First-principles data

Task: estimate the r2SCAN result for NdInOSe2 (space group P4/nmm) (at 4.5 GPa).
Answer: atomic volume 20.8 Å³ per atom

Task: estimate the r2SCAN+U result for Ba2Co(BO3)2 (space group No. 12) (300 K).
Answer: 100 × F_cubic/F_harmonic at classical thermal displacements 14, percentage contribution of four-phonon processes to the scattering of heat-carrying phonons 18 and 100 × κC/(κP + κC) 12

Task: estimate the r2SCAN result for Na3AlS3 (space group No. 14).
Answer: energy above the hull (EAH) 0.0 meV/atom, cohesive energy per atom 3.64 eV per atom and theoretical density 2.07 g/cm3

Q: What does r2SCAN+SOC give for 2H-CaGe2 (remark: The undoped crystal's own electrons and holes change the coefficient by 10 μV/K or more up to 10²⁰ per cm³ at 300 K, up to 10²⁰ at 600 K and up to 10²⁰ at 900 K, and the second set's often at heavier doping and lower temperature too. Those values, of which some even have their sign reversed, hang on the overlap, and on giving electrons and holes the same relaxation time. r2SCAN can close a real gap. HSE06 gives these bands no gap)?
A: The intrinsic σ/τ at 300 K is 46 ×10¹⁸ per Ω m s, the intrinsic σ/τ at 600 K is 48 ×10¹⁸ per Ω m s and the intrinsic σ/τ at 900 K is 51 ×10¹⁸ per Ω m s.

Q: What does r2SCAN give for NdTl3 (space group No. 221)?
A: The real part of the relative permittivity at 633 nm is -16 and the absorptive part ε2 of the complex permittivity for 633 nm light is 21.

Q: What does r2SCAN+U give for Cs2PuCl6 (space group No. 225)?
A: The net spin moment is 0.44 Bohr magnetons per atom.

Q: What does r2SCAN with the coupling to phonons give for TmPt7Sn2 (space group No. 139)?
A: The r2SCAN Sommerfeld coefficient is 12.27 mJ/(mol K²).

Task: estimate the MACE-MPA-0 (machine-learned potential) result for Ta_Zr (8-fold site) in Zr4MnRh3 (space group No. 123) (on 1 of 16 sublattice sites).
Answer: substitution energy 0.99 eV

Task: estimate the r2SCAN with HSE06 band edges result for the interface between Hf and SiGe(110).
Answer: electron injection barrier 0.59 eV and hole injection barrier 0.44 eV

Task: estimate the HSE06 result for Sr2Ca2Bi2O (space group No. 139).
Answer: theoretical band gap Eg 1.34 eV

Task: estimate the r2SCAN result for TeSe3O9 (space group No. 9).
Answer: theoretical minimum vertical gap between the valence and conduction bands 2.73 eV and theoretical Eg^SOC 2.69 eV

Task: estimate the PBEsol result for Ba4MgIn3 (space group No. 166).
Answer: atomic volume 36.8 Å³ per atom

Q: What does r2SCAN give for Hf5Co3 (space group P63/mcm)?
A: The formation enthalpy is -0.18 eV per atom.

Task: estimate the r2SCAN+rVV10 result for K2Ag2GeBr6 (space group No. 12).
Answer: minimum Ag–Br interatomic distance 2.56 Å, minimum Ge–Br interatomic distance 2.78 Å and minimum K–Br interatomic distance 3.23 Å

Q: What does r2SCAN give for MgV2O6 (space group No. 12) ((001) plane strained biaxially by -1.6%) (remark: doubtful: this method may have relaxed the cell to another structure than the given one; without LO-TO splitting)?
A: The highest-frequency Γ mode without LO–TO splitting is 1019 cm-1.
Experiment gives unstrained MgV2O6 (C2/m) a highest zone-centre phonon of 925 cm⁻¹ (powder, Raman).

Task: estimate the r2SCAN result for SrRu2Ge2 (space group No. 139).
Answer: EPC constant λ 0.21, Σλ_ν/λ for the three lowest phonon branches (ν = 1–3) 43 %, superconducting Tc 0.00 K, superconducting critical temperature Tc (anisotropic calculation) 0.00 K, phonon-enhanced Sommerfeld coefficient 5.2 mJ/(K² mol of formula units) and spin-summed density of states at the Fermi energy 0.37 per eV per atom

Q: What does r2SCAN+SOC give for hole transport in KSr4(BO3)3 (space group No. 40) (remark: The holes are so heavy that they may hop rather than move in bands, which the calculation assumes)?
A: The Seebeck coefficient at 900 K and a carrier concentration of 1e+18 cm⁻³ is 780 μV/K, the Seebeck coefficient at 900 K and a carrier concentration of 1e+19 cm⁻³ is 582 μV/K, the Seebeck coefficient at 900 K and a carrier concentration of 1e+20 cm⁻³ is 383 μV/K and the Seebeck coefficient at 900 K and a carrier concentration of 1e+21 cm⁻³ is 181 μV/K.

Task: estimate the r2SCAN result for Zr2Ru3Si4 (space group No. 15).
Answer: C11 357 GPa, C12 117 GPa, C13 132 GPa, C22 357 GPa, C23 135 GPa and C33 388 GPa

Task: estimate the PET-OMAD-S (machine-learned potential) result for YAgSe2 (space group No. 12).
Answer: formation enthalpy -1.21 eV per atom

Task: estimate the r2SCAN result for Pd5NiGe4 (space group No. 6).
Answer: a-axis length 6.559 Å, lattice parameter b 3.237 Å, lattice parameter c 7.332 Å, theoretical density 9.402 g/cm3, nearest-neighbor distance averaged over all atoms 2.445 Å and conventional unit-cell parameter β 90.93 °

Task: estimate the r2SCAN+rVV10 result for CsFe2S3 (space group No. 63).
Answer: energy above the hull (EAH) 0.0 meV/atom, cohesive energy per atom 4.26 eV per atom and theoretical density 3.80 g/cm3

Q: What does PET-OMat-S (machine-learned potential) give for MnPt3Ni4 (space group No. 123) ((001) plane strained biaxially by -1%) (remark: not the ground state)?
A: The energy relative to the unstrained structure is 1.845 meV/atom and the mean in-plane normal stress in the tension-positive convention is -2.343 GPa.

Task: estimate the r2SCAN result for Mg3Nb6O11 (space group No. 164).
Answer: r2SCAN band gap before spin-orbit correction 0.50 eV

Q: What does r2SCAN give for ScC (space group No. 62)?
A: The shear modulus of elasticity is 103 GPa and the Young's modulus E is 254 GPa.